DFT results

Calculations on Na3Mn2PuO6 [C2/m, monoclinic] with r2SCAN+U shifted to the HSE06 gap yield a calculated onset above band gap of 0.02 eV, an onset of direct absorption at 10 per μm of 1.98 eV, a direct absorption at 589 nm of 11 per μm and an efficiency of an ideal solar cell 0.5 μm thick by direct absorption of 19.7 %. With r2SCAN meta-GGA, we obtain for CaY2O4 [Fd-3m, cubic] a rms displacement along one axis at 0 K (Ca) of 0.047 Å, a rms displacement along one axis at 0 K (Y) of 0.035 Å and a rms displacement along one axis at 0 K (O) of 0.056 Å. With SevenNet-0 (machine-learned potential), we obtain for Nb11Os [Immm, orthorhombic] a volume of 17.9 Å³ per atom. Calculations on TaNbPt14 [P-1, triclinic] with r2SCAN meta-GGA yield a volume of 15.5 Å³ per atom. With r2SCAN+U, we obtain for the point defect Va_{O} (q = 0) in Ca3Fe2O7 [Cmc2_1, orthorhombic] (site 4a at 0 0.31 0.54, O-rich) a unrelaxed formation energy of 2.13 eV and a change of net moment of 2 μB. With PET-MAD-S 1.6 (machine-learned potential), we obtain for HfNb6C2N5 [Imm2, orthorhombic] a volume of 11.2 Å³ per atom. With r2SCAN+rVV10 and r2SCAN, we obtain for ZnGa2TeSe3 [P1] (remark: signs depend on the cell's orientation) a piezoelectric strain coefficient (d31) of -0.1 pC/N, a piezoelectric strain coefficient (d32) of 0.6 pC/N, a piezoelectric strain coefficient (d33) of -0.2 pC/N, a piezoelectric strain coefficient (d34) of 0.4 pC/N, a piezoelectric strain coefficient (d35) of 1.1 pC/N and a piezoelectric strain coefficient (d36) of -2.5 pC/N. Calculations on FeB [P-6m2, hexagonal] with HISS yield a volume of 7.7 Å³ per atom. Measurements on FeB (Pnma) find a volume of 8.23 Å³/atom (300 K, diffraction). With DFT-LDA, we obtain for a 2D sheet of Ge4SSe2Te [Pm, monoclinic] (1 layer) a surface electron affinity of 3.64 eV. Calculations on the point defect Zn_{Te} in ZnTe [P6_3mc, hexagonal] (site 2b at 1/3 2/3 0.22) with r2SCAN+rVV10 with HSE06 band edges yield a transition level above valence band (+2/+1) of 0.62 eV, a transition level below conduction band (+2/+1) of 1.71 eV, a transition level above valence band (+1/0) of 0.69 eV, a transition level below conduction band (+1/0) of 1.64 eV, a transition level above valence band (0/-1) of 1.41 eV and a transition level below conduction band (0/-1) of 0.92 eV. With r2SCAN meta-GGA, we obtain for VSbO5 [P2_1/c, monoclinic] a volume of 10.9 Å³ per atom. With r2SCAN+rVV10 with HSE06 band edges, we obtain for the 1L-GeSe/HfN(100) interface (remark: the sheet didn't stay whole; this method failed a lab check: a barrier's change between two contacts, against spectra) an electron barrier of 0.414 eV and a hole barrier of 1.456 eV.